{"compound": "tetragonal TaPd₁₅Sn₄", "space_group": "P4/mmm", "method": "r²SCAN", "nearest neighbours (Pd–Pd) [Å]": 2.74, "nearest neighbours (Ta–Pd) [Å]": 2.74, "nearest neighbours (Pd–Sn) [Å]": 2.78}
{"compound": "hexagonal PtCuZn₃Sn₂", "space_group": "P6₃/mmc", "method": "r²SCAN", "shear modulus [GPa]": 37.9, "Young's modulus [GPa]": 101, "Poisson ratio": 0.33, "density [g/cm³]": 9.34, "hydrostatic bulk modulus [GPa]": 101, "universal anisotropy index": 0.31}
{"compound": "trigonal ScAuS₂", "space_group": "P3m1", "method": "SOGGA", "remark": "doubtful", "mean electronic relative permittivity": 11.51, "long-wavelength refractive index (mean over directions)": 3.392}
{"compound": "Y2Pt2Sn", "space_group": "P4/mbm", "system": "(100) surface, 3.8 Å film", "method": "GGA-PBEsol", "remark": "doubtful", "density of states within about 0.2 eV of the Fermi level [states/eV per atom]": 0.606}
{"compound": "orthorhombic CdVO₃", "space_group": "Pnma", "method": "r2SCAN+U and HSE06", "electronic permittivity": 4.03, "ionic permittivity": 5.48, "refractive index": 2.01, "birefringence": 0.032, "reflectance below the gap": 0.112, "electronic polarisability [Å³ per formula unit]": 8.05}
{"compound": "Rb2AgBr3", "space_group": "Pnma", "method": "r2SCAN + spin-orbit coupling", "valence spin splitting [meV]": 0.00, "valence spin splitting coefficient α [eV Å]": 0.00, "conduction spin splitting [meV]": 0.00, "conduction spin splitting coefficient α [eV Å]": 0.00}
{"compound": "SrTiN2", "space_group": "P4/nmm", "experiment": "band gap = 1.63 eV (polycrystal, optical absorption edge)", "method": "r²SCAN", "calculated band gap [eV]": 1.18}
{"compound": "monoclinic Er(OH)₂Cl", "space_group": "P2₁/m", "system": "temp. 300 K", "method": "r2SCAN+rVV10", "cubic forces at classical thermal displacements percent of harmonic": 17}